First-principles data

When cubic AcH$_{2}$(110) on a tetragonal PbTiO$_{3}$(100) substrate is calculated with r2SCAN+rVV10 (remark: this method failed a lab check: work of separation), the work of separation is 2.28 J/m².

We ran r²SCAN on BaRhZn2 in Cmcm and found that its plasma frequency is 3.93 eV, its rms Fermi velocity is 4.55 ×10⁵ m/s, its resistivity times mean free path is 16.2 ×10⁻¹⁶ Ω m², its lowest plasma frequency is 2.56 eV, its highest plasma frequency is 4.67 eV and its resistivity times mean free path along best axis is 12.4 ×10⁻¹⁶ Ω m².

When C21H36O8 in P1 is calculated with r2SCAN+rVV10, the nearest neighbours (H–O) is 0.97 Å, the nearest neighbours (C–H) is 1.09 Å, the nearest neighbours (C–O) is 1.21 Å and the nearest neighbours (C–C) is 1.49 Å.

When tetragonal Y$_{4}$MgTe$_{5}$ in I4/m is calculated with r2SCAN+rVV10, the absorption of a small sphere in water (400 to 700 nm) is 20 μm²/μm³ and the absorption of a small sphere in water (700 to 1350 nm) is 18 μm²/μm³.

When monoclinic K$_{4}$IrO$_{4}$ in C2/m is calculated with r²SCAN, the bulk modulus is 34 GPa.

When YFe11Si in C2/m is calculated with r²SCAN, the bulk modulus is 133 GPa.

When CaVO3 in P-1 is calculated with HSE06, the sizes of the largest moments within atomic spheres (V) is 0.77 μB.

When tetragonal Ca$_{6}$ZnIn in I4/mmm is calculated with r²SCAN, the reflectance (450 nm) is 43 %, the reflectance (550 nm) is 67 %, the reflectance (633 nm) is 77 % and the reflectance (650 nm) is 78 %.

We ran r²SCAN on ZnGaAlO4 in Imma and found that its electron density of states mass is 0.32 m_e, its effective density of conduction states at 300 K is 4.4e+18 per cm³, its distance to the next conduction band is 3.04 eV, its hole mass is 2.1 m_e, its hole density of states mass is 6.6 m_e and its effective density of valence states at 300 K is 4.3e+20 per cm³.

We ran PBEsol on In2Al3As3P2 in R3m and found that its mean electron effective mass is 0.09 electron masses.

We ran r²SCAN on trigonal MoZn$_{5}$ in P$\bar{3}$m1 and found that its density is 8.27 g/cm³, its energy above competing phases is 54 meV/atom, its cohesive energy is 2.15 eV/atom and its states at Fermi level is 0.43 per eV per atom.

We ran r2SCAN+SOC on rhombohedral BaCaPBr in R3m and found that its valence spin splitting is 0.00 meV and its conduction spin splitting is 0.00 meV.

We ran r²SCAN on monoclinic Ba$_{3}$Zn$_{6}$Si$_{4}$TeO$_{20}$ in C2/m and found that its electron density of states mass is 0.45 m_e, its effective density of conduction states at 300 K is 7.5e+18 per cm³, its distance to the next conduction band is 1.60 eV, its hole mass is 4.7 m_e, its hole density of states mass is 4.5 m_e and its effective density of valence states at 300 K is 2.4e+20 per cm³.

When tetragonal Hf$_{2}$GaPb$_{3}$ in P$\bar{4}$m2 (under 3 GPa) is calculated with HSE06, the lowest optical phonon at the zone centre (negative if imaginary) is 28.03 cm⁻¹.

When tetragonal Zn$_{4}$AsPI$_{2}$ in I$\bar{4}$ is calculated with r2SCAN+rVV10, the formation energy is -0.40 eV per atom.

When amorphous titanium zirconium magnesium oxide (Ti$_{0.6}$Zr$_{0.28}$Mg$_{0.12}$O$_{1.88}$) is calculated with r2SCAN+rVV10 (remark: a learned potential made the glass), the density is 4.38 g/cm³.

When Sb$_\text{Te}$ (next to 5 Ge and 1 Sn) in monoclinic Sn$_{3}$Ge$_{3}$S$_{2}$Te$_{4}$ in Cm (12.5% Sb doping) is calculated with HSE06, the computed widest gap near the Fermi level is 0.424 eV and the computed gap between filled and empty levels is 0.000 eV.

We ran r²SCAN on tetragonal Zr$_{4}$FePt in I422 and found that its sizes of spin moments (with spin-orbit coupling, Fe) is 2.55 μB and its net spin moment (with spin-orbit coupling) is 2.20 μB per formula unit.

We ran r²SCAN on trigonal K$_{3}$Li$_{2}$NbF$_{9}$ in P$\bar{3}$m1 and found that its mean electron effective mass is 38.00 electron masses.

We ran HSE06 on a statistically disordered mixed crystal of Hg$_{0.743}$Cd$_{0.257}$Te in F$\bar{4}$3m and found that its computed band gap with spin-orbit coupling is 0.07 eV and its computed gap bowing is 0.08 eV.

When hexagonal Nb$_{3}$Se$_{4}$(11$\bar{2}$0) on a monoclinic ZnV$_{2}$O$_{6}$(10$\bar{1}$) substrate is calculated with r2SCAN+rVV10 (remark: this method failed a lab check: work of separation), the work of separation is 0.95 J/m².

We ran r²SCAN on MgVO3 in Cmcm (-0.8% biaxial strain in the (100) plane) and found that its volume is 13.7 Å³ per atom. Measurements on unstrained MgVO3 (Cmmm) find a volume of 13.88 Å³/atom (diffraction).

We ran r²SCAN on Sb$_\text{Mg}$ in trigonal MgZn$_{5}$SeTe$_{5}$ in P3m1 (substituted fraction x = 1/4) and found that its computed widest gap near the Fermi level is 1.005 eV and its computed gap between filled and empty levels is 0.000 eV.

When Co5AlCu in I4mm (+0.8% biaxial strain in the (001) plane) is calculated with EV93, the density of states within about 0.2 eV of the Fermi level is 1.022 states/eV per atom, the spin polarisation near the Fermi level is -67.26 % and the largest spin moment on one atom is 1.766 μB.